Experimental results

## H5C3N5O (P21/c, 56 atoms per cell, diffraction)
Experimental results
conventional cell volume: 531.4 Å³

## BaLiB9O15 (R-3c, hexagonal axes, 156 atoms per cell, diffraction)
Experimental results
conventional cell volume: 1783 Å³

## LaOF (P4/nmm, Z = 2, 298 K, powder XRD)
Experimental results
conventional cell volume: 96.51 Å³

## Rh2MnGe (L2_1 Heusler, Fm-3m, Z = 4, X-ray powder diffraction)
Experimental results
conventional cell volume: 220.3 Å³